The element cesium (Cs) has a first electron affinity of 46 kJ/mol. The element thorium (Th) has a first electron affinity of 59 kJ/mol.